tetragonal Ba$_{3}$Hf$_{2}$O$_{7}$ [I4/mmm]; r2SCAN; frequency of the highest phonon mode 798 cm-1; highest Γ-point LO phonon wavenumber 685 cm-1; average phonon wavenumber 265 cm-1; Debye temperature θ$_{D}$ from the average phonon frequency 508 K; largest frequency gap in the phonon band structure 20 cm-1; ZPE 49.2 meV/atom
cubic BZO [Pm$\bar{3}$m]; LDA; calculated bandgap 3.2 eV; vs observed: band gap = 5.0 eV (perovskite, powder, optical spectroscopy)
Tb5CuBi3 [P-62m]; r2SCAN+rVV10; maximum atomic-sphere spin moment excluding 4f moments 0.16 Bohr magnetons
orthorhombic WCoB [Pnma]; r2SCAN; volume per atom 10 Å³ per atom; vs observed: volume = 10.20 Å³/atom (diffraction)
Er$_{5}$Si$_{3}$ on Si(001), with segregated Ge; r2SCAN; energy per unit interface area 0.39 J m-2
beta-germanium(IV) sulfide, $\mathrm{Co_{Ge}}$, Wyckoff position 4e at (0.33, 0.15, 0.72); r2SCAN+rVV10 with HSE06 band edges; charge-state transition level (0/+) referenced to the VBM 0.49 eV; charge-state transition level (0/+) under the CBM 2.98 eV; charge-state transition level (-/0) referenced to the VBM 1.40 eV; charge-state transition level (-/0) under the CBM 2.07 eV; charge-state transition level (2-/-) referenced to the VBM 2.58 eV; charge-state transition level (2-/-) under the CBM 0.89 eV
tetragonal BeZnS$_{2}$ [P$\bar{4}$m2], uniaxial [001] strain of +3%, laterally clamped; mBEEF; elastic strain energy 4.632 meV/atom; uniaxial tensile stress (negative in compression) 3.040 GPa
hexagonal Y$_{4}$ZnN$_{3}$ [P6$_{3}$/mmc]; r2SCAN; Y-4d N(E$_{F}$) per eV per Y atom 0.40; Zn-3d N(E$_{F}$) per eV per Zn atom 0.006; N-2p N(E$_{F}$) per eV per N atom 0.038
monoclinic Mg$_{3}$Zr$_{2}$NbN$_{6}$ [C2/m]; r2SCAN; Zr-4d N(E$_{F}$) per eV per Zr atom 0.22; Nb-4d N(E$_{F}$) per eV per Nb atom 0.92; N-2p N(E$_{F}$) per eV per N atom 0.090
BaZnGa2Si [Imm2]; r2SCAN; real permittivity ε′ at 633 nm 6.8; imaginary part of the dielectric constant at a wavelength of 633 nm 24
Pnma LaScO3(001) on Pm-3m KZnF3(110), fit 2; r2SCAN+rVV10; work of separation 2.12 J m-2; shortest nearest-neighbour distance across the interface 1.94 Å; interface dipole barrier -0.587 eV
Hf2NiSi2 [Immm], on the lattice of Hf2PdSi2; r2SCAN; min. optical phonon freq. at Γ (imag. as negative) 113.8 cm-1